Calculated properties

tetragonal TaRuCoPt [P4mm]
functional: PBE
density of states N(E) averaged over approximately E_F ± 0.2 eV: 1.041 states/eV per atom
mean Fermi velocity ⟨v_F⟩: 2.263 10⁵ m/s
DOS spin polarization near E_F: -2.64 %
Drude ħω_p (rms average over x, y and z): 4.080 eV
unscreened plasma energy in the basal plane: 4.298 eV
intraband plasma energy for polarisation parallel to the c axis: 3.604 eV

Ta2CoB5 [Cmcm]
functional: r2SCAN
calculated density: 11.21 g/cm3
signed distance to the hull of all other phases (positive above): 47 meV/atom
cohesive energy per atom: 7.04 eV per atom
DOS at E_F: 0.24 per eV per atom

hexagonal LiHf2Zr3Ga3 [P63/mcm]
functional: r2SCAN
calculated energy band gap: 0.0 eV

tetragonal FeNi2Pt [P4/mmm]
functional: r2SCAN
calculated energy band gap: 0.0 eV

V2O5 [I213]
functional: r2SCAN+U
calculated density: 1.51 g/cm3
signed distance to the hull of all other phases (positive above): 67 meV/atom
experimental value: V2O5 (Pmmn): density 3.335 g/cm³

rhombohedral Ga(NH3)H3 [R3m]
functional: HSE06+D3
calculated energy band gap: 5.5 eV

smithsonite (ZnCO3) [R-3c]
functional: PBE+D3(BJ)
cell volume per atom: 10 A^3/atom
experimental value: volume 9.39 Å³/atom (diffraction)

scheelite SrWO4 [I41/a]
functional: r2SCAN
cell volume per atom: 15 A^3/atom

trigonal TiMoN [P3m1]
functional: PBEsol
elastic stiffness constant C13: 158.6 GPa
elastic stiffness constant C33: 445.3 GPa
elastic stiffness constant C44: 105.4 GPa
Drude ħω_p (rms average over x, y and z): 4.897 eV
unscreened plasma energy in the basal plane: 4.783 eV
intraband plasma energy for polarisation parallel to the c axis: 5.119 eV

tetragonal Ba2TiSi2O8 [P4bm]
functional: r2SCAN
calculated density: 4.41 g/cm3
signed distance to the hull of all other phases (positive above): -19 meV/atom
cohesive energy per atom: 6.43 eV per atom
experimental value: density 4.45 g/cm³ (fresnoite, single crystal, synthetic)

cubic BaF2 [Fm-3m], at 2.5 GPa
functional: LAK
cell volume per atom: 19 A^3/atom
experimental value: BaF2 (Fm-3m) at ambient pressure: volume 19.86 Å³/atom (diffraction)

rhombohedral BaZn(CO3)2 [R-3]
functional: PBE0
magnetic moment: 0.0 Bohr magnetons per atom

hexagonal LiCdGa [P6/mmm]
functional: r2SCAN
formation energy from the elements: -0.2 eV per atom

4H-SiC, +0.5% biaxial strain in the (0001) plane
functional: LDA
strain energy per atom: 0.969 meV/atom
avg. in-plane stress (+ = tension): 3.038 GPa

antifluorite Mg2Sn [Fm-3m], +3% biaxial strain in the (001) plane, other dimensions held
functional: r2SCAN
min. optical phonon freq. at Γ (imag. as negative): 172.4 cm^-1

hexagonal ScNiAs [P63mc]
functional: r2SCAN+rVV10
magnetic moment: 0.0 Bohr magnetons per atom

cubic diamond (C), +0.8% biaxial strain in the (001) plane
functional: PET-OMAD-S (machine-learned potential)
isotropic average of the lattice thermal conductivity tensor at 300 K: 1925 W/m-K
κ_L perpendicular to c at 300 K: 1930 W/m-K
phonon thermal conductivity along the c-axis at 300 K: 1913 W/m-K
orientation-averaged phonon thermal conductivity at 300 K for isotopically pure material: 2593 W/m-K
experimental value: unstrained C (diamond, Fd-3m): thermal conductivity 2000 W/(m K)

cubic LuPd2Sb [Fm-3m]
functional: PBEsol
density of states N(E) averaged over approximately E_F ± 0.2 eV: 0.283 states/eV per atom
mean Fermi velocity ⟨v_F⟩: 5.579 10⁵ m/s

monoclinic Co2AsO6 [C2/m]
functional: r2SCAN+U
calculated density: 4.98 g/cm3
signed distance to the hull of all other phases (positive above): 88 meV/atom

cubic MgRh4Al3 [Im-3m]
functional: r2SCAN
r2SCAN electron-phonon resistivity at 300 K in the lowest-resistivity direction: 2.72 uOhm cm
ρ_max/ρ_min over crystal directions in r2SCAN: 1
phonon-limited resistivity at 77 K from the Ziman formula (r2SCAN): 0.29 uOhm cm
r2SCAN relative temperature coefficient of the electron-phonon resistivity, d(ln ρ)/dT, at 300 K: 0.398 % per K
τ_Drude (300 K, r2SCAN): 71.4 fs
plasma energy ħω_p (r2SCAN): 5.02 eV

trigonal CaCd2Sb2 [P-3m1]
functional: PBE
calculated density: 5.72 g/cm3
signed distance to the hull of all other phases (positive above): -44 meV/atom
cohesive energy per atom: 2.23 eV per atom

Tb2O2BrCl [P4/nmm]
functional: rev-vdW-DF2
remark: 4f moments left out
areal magnetization of an isolated monolayer: 0 μB per nm²

orthorhombic GeSi3 [Fmm2], -1% uniaxial strain along [100]
functional: r2SCAN
longest Ge–neighbour distance in the first coordination sphere: 2.428 Å
mean transverse normal strain: 0.215 %

tetragonal Zr2Ag [I4/mmm], +1.5% biaxial strain in the (001) plane
functional: PBEsol
density of states N(E) averaged over approximately E_F ± 0.2 eV: 0.580 states/eV per atom
mean Fermi velocity ⟨v_F⟩: 4.151 10⁵ m/s
Drude ħω_p (rms average over x, y and z): 3.902 eV
unscreened plasma energy in the basal plane: 3.784 eV
intraband plasma energy for polarisation parallel to the c axis: 4.128 eV
direction-averaged ρλ: 16.04 10⁻¹⁶ Ω m²

orthorhombic LiMn2O4 [Imma], start: r²SCAN
functional: G0W0@r2SCAN
splitting between majority- and minority-spin conduction band minima in r²SCAN-based G0W0: 0.26 eV
valence band edge spin splitting (G0W0 on r2SCAN): 0.00 eV

β-cristobalite SiO2 [I-42d], +2% biaxial strain in the (001) plane
functional: PBEsol
strain perpendicular to the (001) plane: -0.628 %

orthorhombic Tb2Ni2Al [Immm]
functional: r2SCAN
formation energy from the elements: -0.5 eV per atom

CrHS2 [R3m]
functional: PBE
maximum local moment m_max: 2.58 Bohr magnetons
net magnetization: 0.00 T
energy change from FM to the most stable non-FM ordering: -7.1 meV per magnetic atom

triclinic NiCoF6 [P-1]
functional: r2SCAN+U
maximum local moment m_max: 3.05 Bohr magnetons
net magnetization: 0.00 T
energy change from FM to the most stable non-FM ordering: -50.7 meV per magnetic atom

cubic Nb4Ir4Ga4Al [P-43m]
functional: r2SCAN
cell volume per atom: 17 A^3/atom

RbNaTiF6 [F-43m]
functional: PBE
Voigt–Reuss–Hill shear modulus: 15.48 GPa
polycrystalline Young's modulus (Hill): 39.67 GPa
elastic stiffness constant C11: 53.87 GPa
elastic stiffness constant C12: 18.51 GPa
elastic stiffness constant C44: 14.16 GPa

KVO3 [C2/c]
functional: r2SCAN+U
formation energy from the elements: -2.4 eV per atom
experimental value: KVO3 (orthorhombic, Pbcm): formation enthalpy -1170 kJ/mol